Computed values

* As1 Cu3 S4 (P-43m, No. 215), point defect P_As, 1 in every 4 substituted: PET-MAD-S 1.6 (machine-learned potential) substitution energy -0.50 eV
* Ca2 Mg1 O6 Rh1 (P21/c, No. 14): r2SCAN shifted to the HSE06 gap refractive index at 589 nm (at 19° from b) 4.11, refractive index at 589 nm (at 18° from a) 4.15, refractive index at 589 nm (nearly perpendicular to the ab plane) 4.43
* Bi1 O6 Ti1 U1 (P-31c, No. 163): r2SCAN+U mean electron effective mass 3.40 m_e
* Au1 Ca1 Ga1 In1 (C2/m, No. 12): DFT-r2SCAN interband ε2 (3 eV) 15, interband ε2 (5 eV) 4.9
* Ca5Sb3–4H-SiC (0001) interface: r2SCAN with HSE06 band edges (remark: this method failed its lab check) electron barrier 1.05 eV, hole barrier 2.08 eV
* Cu1 Sc2 Ti1 (P4/mmm, No. 123): DFT-r2SCAN colour CIELAB (L*) 79, colour CIELAB (a*) -2, colour CIELAB (b*) 8, colour CIELAB (C*) 8
* Li2AcPuF8 (I-4): r2SCAN shifted to the HSE06 gap refractive index at long wavelengths 1.50, electronic permittivity 2.26, refractive index at 589 nm 1.51, birefringence at long wavelengths 0.021, birefringence at 589 nm 0.022, Abbe number 94
* Cs1 F4 Rb1 Sn1 (I4mm, No. 107): r2SCAN+rVV10 nearest neighbours (Sn–F) 2.10 Å, nearest neighbours (Rb–F) 2.62 Å, nearest neighbours (Cs–F) 3.07 Å
* Ca2Ge (dicalcium germanide) (Fm-3m, No. 225), point defect V_Ge: DFT-HSE06 (remark: further charges may be stable) transition level above valence band (+2/+1) 0.93 eV, transition level below conduction band (+2/+1) 0.10 eV, transition level above valence band (+1/0) 1.01 eV, transition level below conduction band (+1/0) 0.02 eV
* Ni12In3Sn (P4/mmm): vdW-DF2 density of states within about 0.4 eV of the Fermi level 1.180 states/eV per atom, largest spin moment on one atom 0.000 μB
* BaAl4O7 (Pnma), Al 2p core level, reference: aluminium, in space group 225: DFT-r2SCAN binding energy from the valence band top 71.26 eV, binding energy shift -1.44 eV, initial state part of the shift -4.14 eV, screening part of the shift 2.70 eV
* Sr3Co2O4Cl2 (I4/mmm): r2SCAN+U shifted to the HSE06 gap refractive index at 589 nm (across c) 2.03, refractive index at 589 nm (along c) 1.99
* monoclinic MoTe2 (001) on an orthorhombic Zn2SnO4 (101) [spinel (111)] substrate: r2SCAN+rVV10 (remark: this method failed a lab check: work of separation) work of separation 0.79 J/m²
* InSb (indium antimonide) (P21/m, No. 11): DFT-r2SCAN (remark: doubtful) calculated band gap 0.00 eV; vs experiment: InSb (sphalerite, F-43m): band gap 0.17 eV (300 K, direct)
* Cs2KRhI6 (Fm-3m): r2SCAN+rVV10 energy above hull 59 meV/atom, cohesive energy 2.85 eV/atom, density 4.63 g/cm³, formation energy with spin-orbit coupling -1.132 eV/atom
* RbNiIrCl6 (P312): r2SCAN+U+rVV10 shifted to the HSE06 gap refractive index at long wavelengths 1.83, electronic permittivity 3.35, refractive index at 589 nm 1.87, birefringence at long wavelengths 0.053, birefringence at 589 nm 0.066, Abbe number 26
* Ba4Bi2O (I4mm), (110) surface, ending in half a plane of Ba over Ba2Bi2O: r2SCAN+rVV10 outer atoms move out from slab middle (Ba) -0.23 Å
* Cu1 La1 Se2 (P21/c, No. 14): DFT-r2SCAN elastic constant (C11) 83.1 GPa, elastic constant (C12) 46.1 GPa, elastic constant (C13) 42.6 GPa, elastic constant (C22) 129 GPa, elastic constant (C23) 42.5 GPa, elastic constant (C33) 105 GPa
* zinc blende boron nitride, migration of the H interstitial, singly negative: RPA+ on r2SCAN's orbitals (remark: this method missed its lab check) migration barrier (in all three dimensions) 1.41 eV
* Ba2 Ca1 Pb1 S4 (P2/m, No. 10): RS-DDH calculated smallest direct gap 3.436 eV
* LaGaSe2 (Cm): r2SCAN+rVV10 mean on site force constant (La) 120 N/m, mean on site force constant (Ga) 87 N/m, mean on site force constant (Se) 93 N/m
* As2 O8 Sr1 Zn2 (P21/c, No. 14): DFT-r2SCAN volume 14.9 Å³/atom; vs experiment: volume 14.89 Å³/atom (diffraction)
* La2Ag2O2TeSe (P4mm), F on Se's site: r2SCAN with HSE06 band edges unpaired electrons (charge +1) 0.00, unpaired electrons (charge 0) 1, unpaired electrons (charge -1) 0.00
* K3CeTm3S8 (R-3m): r2SCAN+rVV10 distance to the next valence band 0.00 eV
* Ca3 Rh4 Sn2 (C2/m, No. 12): DFT-r2SCAN formation energy -0.57 eV/atom
* LiFeP2O7 (lithium iron(III) pyrophosphate) (P21, No. 4), temperature: 600 K: r2SCAN+U frequency below which heat is carried (50%) 60 cm-1, frequency below which heat is carried (90%) 183 cm-1
* Mg30CoVO32 (P4/mmm): r2SCAN+U mean Bader basin volume (Mg) 4.5 Å³, mean Bader basin volume (Co) 8.9 Å³, mean Bader basin volume (V) 9.4 Å³, mean Bader basin volume (O) 13.9 Å³
* Ni1 Pt1 Ti4 (P4/mmm, No. 123): AM05 volume 14.9 Å³/atom
* Ba1 In1 (Cmcm, No. 63), negative charge carriers (e⁻): r2SCAN + spin-orbit coupling (remark: The undoped crystal's own electrons and holes change the coefficient by 10 μV/K or more up to 10²¹ per cm³ at 300 K, up to 10²¹ at 600 K and up to 10²¹ at 900 K, and the second set's often at heavier doping and lower temperature too. Those values, of which some even have their sign reversed, hang on the overlap, and on giving electrons and holes the same relaxation time. r2SCAN can close a real gap. HSE06 gives these bands no gap) Seebeck coefficient at 900 K (doping 1e+18 per cm³) -12 μV/K, Seebeck coefficient at 900 K (doping 1e+19 per cm³) -12 μV/K, Seebeck coefficient at 900 K (doping 1e+20 per cm³) -14 μV/K, Seebeck coefficient at 900 K (doping 1e+21 per cm³) -29 μV/K
* Cs3 Pr1 S6 Tb2 (C2/m, No. 12): r2SCAN+rVV10 formation energy -2.15 eV/atom
* BeZnGe2As4 (I-42m), electrons: HSE06 + spin-orbit coupling Seebeck coefficient at 600 K (doping 1e+18 per cm³) -346 μV/K, Seebeck coefficient at 600 K (doping 1e+19 per cm³) -204 μV/K, Seebeck coefficient at 600 K (doping 1e+20 per cm³) -78 μV/K
* Ac1 Mn2 O6 Sn1 (P1, No. 1): r2SCAN+U volume 12.9 Å³/atom